Calculated properties

B11 TiAu [P4/nmm] (+2.4% uniaxial strain along [001]) was studied in r2SCAN, where its volume per atom equals 16.9 A^3/atom. Experimentally, unstrained TiAu (Pm-3m) has a volume of 17.23 Å³/atom (diffraction). Within r2SCAN+U, Suzuki-type CoLi6Cl8 is found to have an E above hull of 0.0 meV per atom and a mass density of 2.38 g/cc. Within LDA, the point defect O_N in orthorhombic GaTi4N2 [Cmcm] (25% O) is found to have a density of electronic states g(E) within roughly 0.4 eV on either side of the Fermi level of 0.525 states/eV per atom. Within HSE06, tetragonal PbSr4TeSe4 [I4/m] is found to have a calculated band gap of 2.32 eV. orthorhombic PdSm2O4 [Cmce] was studied in r2SCAN, where its closest Pd–O contact distance equals 2.05 Å and its closest Sm–O contact distance equals 2.27 Å. Within r2SCAN, tetragonal IrYLa2Ca [P4/mmm] is found to have a spectral width of the hyperbolic regime of 0.00 eV and a ⟨ε2^inter⟩ (800–2500 nm) of 30. Within r2SCAN, orthorhombic AlIrZr [Amm2] is found to have a real part of the dielectric constant at a wavelength of 633 nm of -1.9 and an imaginary part of the dielectric constant at a wavelength of 633 nm of 23. Ca2InRuO6 [C2/m] was studied in r2SCAN, where its Vzz at the Ca nucleus equals -2.77 ×10²¹ V/m², its η of the EFG at Ca equals 0.56, its absolute value of the nuclear quadrupole coupling constant of calcium equals 2.73 MHz, its highest Ca NQR frequency equals 0.566 MHz, its Vzz at the In nucleus equals -2.65 ×10²¹ V/m² and its η of the EFG at In equals 0.83. Within r2SCAN, monoclinic CdBa2B2O6 [C2/m] (+3% uniaxial strain along [010]) is found to have a frequency of the lowest Γ-point optical mode (negative values denote imaginary frequencies) of 78.88 cm^-1, an average high-frequency dielectric constant of 3.374 and a n∞ (orientational average) of 1.837. hexagonal Bi2AuMg6(10-10) [P-62m] (19.8 Å film) was studied in r2SCAN, where its surface formation energy equals 0.46 J/m2. Within r2SCAN+U, orthorhombic PuCoO4 [Cmmm] is found to have an E above hull of 163 meV per atom and a mass density of 8.35 g/cc. Within BEEF-vdW, tetragonal Au2Lu [I4/mmm] is found to have an E_form of -0.81 eV per atom. Within r2SCAN+rVV10, Sr4AuBi2Sb2 [C2/m] is found to have an elastic stiffness constant C46 of -6.4 GPa. Within r2SCAN, Ti8C3N [R-3m] is found to have a compression modulus of 149 GPa. Sc2NiSi2 [C2/m] was studied in r2SCAN, where its Vzz at the Ni nucleus equals 2.22 ×10²¹ V/m², its η of the EFG at Ni equals 0.73, its absolute value of the nuclear quadrupole coupling constant of nickel equals 8.68 MHz and its highest Ni NQR frequency equals 4.71 MHz. Within r2SCAN, TaAu3 [P-6m2] is found to have a plasma energy of 5.71 eV, a root-mean-square Fermi velocity of 7.29 ×10⁵ m/s, a ρ0 × λ of 11.5 ×10⁻¹⁶ Ω m², a plasma frequency along the direction where it is lowest of 4.81 eV, a largest intraband plasma frequency of 6.11 eV and a resistivity × MFP along the best axis of 10.5 ×10⁻¹⁶ Ω m². Within r2SCAN+rVV10, cubic MnLu2Se4 [Fd-3m] is found to have an average Lu vibrational frequency ωav of 101 cm^-1, an average Mn vibrational frequency ωav of 157 cm^-1 and an average Se vibrational frequency ωav of 145 cm^-1. monoclinic GaIn2Te3(100) [C2/m] (6.4 Å film) was studied in PBEsol, where its electron work function equals 4.67 eV. melt-quenched amorphous Ti–Ta–O (21.5 at.% Ti, 10.1 at.% Ta and 68.4 at.% O) was studied in r2SCAN+rVV10 (remark: a learned potential made the glass), where its ρ equals 5.462 g/cc, its tensile modulus equals 109.952 GPa, its mean cation coordination number equals 5.596, its average nearest-neighbor bond length equals 1.942 Å and its energy of formation from the elements equals -3.200 eV per atom. Within r2SCAN, Ba6AgAu3 [P21/m] is found to have a Ba 5d partial density of states at the Fermi level per eV per Ba atom of 0.70, an Ag 4d partial density of states at the Fermi level per eV per Ag atom of 0.018 and an Au 5d partial density of states at the Fermi level per eV per Au atom of 0.021. The (001) surface of AgNiF3 [Cmcm] (ending in half a plane of AgF over F, from the bulk band edges) was studied in r2SCAN+U, where its surface EA equals 4.70 eV. tetragonal TlS [I4/mcm] was studied in r2SCANh, where its calculated band gap equals 1.40 eV. When it is measured, the band gap is 1.1 eV (single crystal). Within r2SCAN, orthorhombic SnCrAuSe3 [Cmcm] is found to have a mean Bader charge on gold atoms of -0.13 e, a mean Bader charge on chromium atoms of 1.26 e, a mean Bader charge on tin atoms of 1.03 e and a mean Bader charge on selenium atoms of -0.72 e. scheelite-type MoCaO4 was studied in CHGNet 0.3.0 (machine-learned potential), where its volume per atom equals 13.6 A^3/atom. Measurements on MoCaO4 (I41/a) find a volume of 12.98 Å³/atom (diffraction).